Measured properties

[experimental] EuIn2P2 (hexagonal Zintl phase, P63/mmc, Z = 2, 300 K, powder XRD): unit-cell volume = 254.9 Å³, or 25.49 Å³ per atom
[experimental] Ba3Nb4TiO15 (filled tetragonal tungsten bronze, P4bm, 46 atoms per cell, diffraction): unit-cell volume = 629.6 Å³, or 13.69 Å³ per atom
[experimental] CeAuSb (YPtAs-type hexagonal, P63/mmc, Z = 4, 298 K, synchrotron powder XRD): unit-cell volume = 306.7 Å³, or 25.56 Å³ per atom
[experimental] LiInO2 (I41/amd, Z = 4, single crystal, diffraction): unit-cell volume = 173.7 Å³, or 10.86 Å³ per atom
[experimental] Ti2Cs(PO4)3 (rhombohedral, R-3c, hexagonal axes, 108 atoms per cell): unit-cell volume = 1427 Å³, or 13.21 Å³ per atom
[experimental] HgI2 (I41/amd, Z = 16, diffraction): unit-cell volume = 1905 Å³, or 39.68 Å³ per atom
[experimental] ErAl3B4O12 (R32, hexagonal axes, Z = 3, 296 K, diffraction): unit-cell volume = 539.1 Å³, or 8.99 Å³ per atom
[experimental] Rb2NaRhF6 (Fm-3m, 40 atoms per cell, diffraction): unit-cell volume = 612.4 Å³, or 15.31 Å³ per atom
[experimental] C6H11Cl5OZr (P-1, 48 atoms per cell, 123 K, diffraction): unit-cell volume = 659.2 Å³, or 13.73 Å³ per atom